Q: What does r2SCAN give for SrIr4Ga6 (P-6m2)?
A: The E_above_hull is 67 meV per atom, the cohesive energy per atom is 4.82 eV/atom, the electronic density of states at the Fermi level N(EF) is 0.31 per eV per atom, the Sommerfeld parameter γ from the bare DOS at EF is 8.0 mJ/(mol K²), the mass density is 11.43 g/cc and the heat of formation with spin-orbit effects included is -0.505 eV/atom.

Task: estimate the r2SCAN+rVV10 result for TlAg2AsSe4 (I222).
Answer: E_above_hull 23 meV per atom, cohesive energy per atom 2.99 eV/atom, electronic density of states at the Fermi level N(EF) 0.02 per eV per atom, Sommerfeld parameter γ from the bare DOS at EF 0.40 mJ/(mol K²), mass density 6.52 g/cc and heat of formation with spin-orbit effects included -0.153 eV/atom

In experiments on In (distorted ccp, I4/mmm), the density is 7.31 g/cm³. In experiments on In (tetragonal, I4/mmm), the cohesive energy is 2.52 eV per atom and the Sommerfeld coefficient is 1.6 mJ/(mol K²).
Q: What does r2SCAN give for In (indium) (Cmce)?
A: The E_above_hull is 0.0 meV per atom, the cohesive energy per atom is 2.42 eV/atom, the electronic density of states at the Fermi level N(EF) is 0.22 per eV per atom, the Sommerfeld parameter γ from the bare DOS at EF is 0.52 mJ/(mol K²) and the mass density is 6.60 g/cc.

Task: estimate the r2SCAN result for the Ba-Rh-Au compound Ba7RhAu3 (Cm).
Answer: E_above_hull 57 meV per atom, cohesive energy per atom 3.20 eV/atom, electronic density of states at the Fermi level N(EF) 0.65 per eV per atom, Sommerfeld parameter γ from the bare DOS at EF 16.8 mJ/(mol K²), mass density 6.20 g/cc and heat of formation with spin-orbit effects included -0.469 eV/atom

Task: estimate the PBEsol+DMFT result for the (001) surface of TiVGe (P4/nmm) (14.0 Å film).
Answer: Sommerfeld constant 19.713 mJ/(mol K²)

Task: estimate the r2SCAN+rVV10 result for the lead tin selenide Pb3SnSe4 (P4/mmm).
Answer: E_above_hull 15 meV per atom, cohesive energy per atom 3.55 eV/atom, electronic density of states at the Fermi level N(EF) 0.004 per eV per atom, Sommerfeld parameter γ from the bare DOS at EF 0.064 mJ/(mol K²), mass density 7.71 g/cc and heat of formation with spin-orbit effects included -0.528 eV/atom

Task: estimate the r2SCAN result for the strontium silver gallium germanide SrAgGa2Ge (Imm2).
Answer: E_above_hull 5 meV per atom, cohesive energy per atom 3.26 eV/atom, electronic density of states at the Fermi level N(EF) 0.23 per eV per atom, Sommerfeld parameter γ from the bare DOS at EF 2.75 mJ/(mol K²) and mass density 6.38 g/cc

When LaRh3B (Pm-3m) is measured, the Sommerfeld coefficient is 15 mJ/(mol K²) (at low temperatures, from the heat capacity, on a polycrystal).
Q: What does r2SCAN give for perovskite-type LaRh3B?
A: The E_above_hull is 0.0 meV per atom, the cohesive energy per atom is 6.02 eV/atom, the electronic density of states at the Fermi level N(EF) is 0.57 per eV per atom, the Sommerfeld parameter γ from the bare DOS at EF is 6.75 mJ/(mol K²) and the mass density is 9.86 g/cc.

Q: What does r2SCAN give for the Au-Sn compound Au4Sn3 (I-43d)?
A: The E_above_hull is 83 meV per atom, the cohesive energy per atom is 3.38 eV/atom, the electronic density of states at the Fermi level N(EF) is 0.37 per eV per atom, the Sommerfeld parameter γ from the bare DOS at EF is 6.02 mJ/(mol K²), the mass density is 12.66 g/cc and the heat of formation with spin-orbit effects included is -0.015 eV/atom.

Q: What does r2SCAN give for CrNi5Cu2 (I4/mmm)?
A: The E_above_hull is 38 meV per atom, the cohesive energy per atom is 4.28 eV/atom, the electronic density of states at the Fermi level N(EF) is 0.68 per eV per atom, the Sommerfeld parameter γ from the bare DOS at EF is 12.88 mJ/(mol K²) and the mass density is 8.96 g/cc.

Q: What does r2SCAN give for the barium palladium gold germanide Ba2Pd3AuGe4 (P-4m2)?
A: The E_above_hull is 46 meV per atom, the cohesive energy per atom is 4.16 eV/atom, the electronic density of states at the Fermi level N(EF) is 0.50 per eV per atom, the Sommerfeld parameter γ from the bare DOS at EF is 11.7 mJ/(mol K²), the mass density is 8.36 g/cc and the heat of formation with spin-orbit effects included is -0.629 eV/atom.

Task: estimate the r2SCAN result for YMn4Si2 (P42/mnm).
Answer: E_above_hull 0.0 meV per atom, cohesive energy per atom 4.25 eV/atom, electronic density of states at the Fermi level N(EF) 0.49 per eV per atom, Sommerfeld parameter γ from the bare DOS at EF 8.12 mJ/(mol K²) and mass density 5.41 g/cc

Q: What does PBEsol+DMFT give for LaNiSb2 (P4/nmm) (+1% biaxial strain in the (110) plane, other dimensions held)?
A: The Sommerfeld constant is 7.056 mJ/(mol K²).

Task: estimate the r2SCAN result for the Sc-Hf-Zr compound Sc2Hf3Zr2 (C2/m).
Answer: E_above_hull 74 meV per atom, cohesive energy per atom 5.44 eV/atom, electronic density of states at the Fermi level N(EF) 0.91 per eV per atom, Sommerfeld parameter γ from the bare DOS at EF 15.05 mJ/(mol K²), mass density 8.34 g/cc and heat of formation with spin-orbit effects included 0.056 eV/atom

Task: estimate the r2SCAN result for HoHO (F-43m).
Answer: vibrational entropy at 50 K 3.9 J/(mol K), vibrational entropy at 100 K 14.4 J/(mol K), vibrational entropy at 200 K 34.8 J/(mol K), vibrational entropy at 298 K 51.3 J/(mol K), vibrational entropy at 600 K 89.1 J/(mol K) and vibrational entropy at 1000 K 122.7 J/(mol K)

Q: What does r2SCAN give for the Zn-In-Ga compound Zn3In3Ga8 (Immm)?
A: The E_above_hull is 71 meV per atom, the cohesive energy per atom is 2.38 eV/atom, the electronic density of states at the Fermi level N(EF) is 0.35 per eV per atom, the Sommerfeld parameter γ from the bare DOS at EF is 11.6 mJ/(mol K²) and the mass density is 6.82 g/cc.

Q: What does r2SCAN give for Cr3AlB4 (Pmmm)?
A: The vibrational entropy at 50 K is 0.8 J/(mol K), the vibrational entropy at 100 K is 12.0 J/(mol K), the vibrational entropy at 200 K is 55.2 J/(mol K), the vibrational entropy at 298 K is 100.8 J/(mol K), the vibrational entropy at 600 K is 210.4 J/(mol K) and the vibrational entropy at 1000 K is 304.8 J/(mol K).

Q: What does r2SCAN give for HfTa5Mo4 (P4/mmm)?
A: The E_above_hull is 41 meV per atom, the cohesive energy per atom is 6.99 eV/atom, the electronic density of states at the Fermi level N(EF) is 0.91 per eV per atom, the Sommerfeld parameter γ from the bare DOS at EF is 21.3 mJ/(mol K²), the mass density is 14.07 g/cc and the heat of formation with spin-orbit effects included is -0.131 eV/atom.

Task: estimate the r2SCAN result for TiIr (Pm-3m).
Answer: E_above_hull 112 meV per atom, cohesive energy per atom 6.75 eV/atom, electronic density of states at the Fermi level N(EF) 0.96 per eV per atom, Sommerfeld parameter γ from the bare DOS at EF 4.54 mJ/(mol K²), mass density 13.3 g/cc and heat of formation with spin-orbit effects included -0.837 eV/atom

Q: What does PBEsol+DMFT give for the Mo-Pt compound MoPt (Amm2)?
A: The Sommerfeld constant is 4.042 mJ/(mol K²).

Task: estimate the r2SCAN result for CePdIn2 (Cmcm).
Answer: E_above_hull 0.0 meV per atom, cohesive energy per atom 3.94 eV/atom, electronic density of states at the Fermi level N(EF) 0.68 per eV per atom, Sommerfeld parameter γ from the bare DOS at EF 6.44 mJ/(mol K²) and mass density 8.48 g/cc

In experiments on Mo3Al (Pm-3n), the linear thermal expansion coefficient is 8 10⁻⁶/K (approximate).
Task: estimate the r2SCAN result for A15 Mo3Al.
Answer: directionally averaged linear coefficient of thermal expansion (CTE) at 300 K 5.816 ppm/K, Grüneisen parameter at 300 K 1.677, heat capacity at constant pressure (300 K) 91.24 J/(mol K) and entropy at 298.15 K 100.60 J/(mol K)

Task: estimate the r2SCAN result for the Mg-Fe-Pd-Pt compound MgFePdPt (F-43m).
Answer: E_above_hull 72 meV per atom, cohesive energy per atom 4.51 eV/atom, electronic density of states at the Fermi level N(EF) 0.64 per eV per atom, Sommerfeld parameter γ from the bare DOS at EF 6.08 mJ/(mol K²), mass density 10.75 g/cc and heat of formation with spin-orbit effects included -0.456 eV/atom

Task: estimate the a learned potential, quasi-harmonic to first order, at constant pressure, without any electrons' part, on a structure that the potential relaxed and DFT didn't result for Mg3ZrNi8Ga3Ge (Pm-3m).
Answer: constant-pressure heat capacity at 300 K from a machine-learning potential 384 J/(mol K)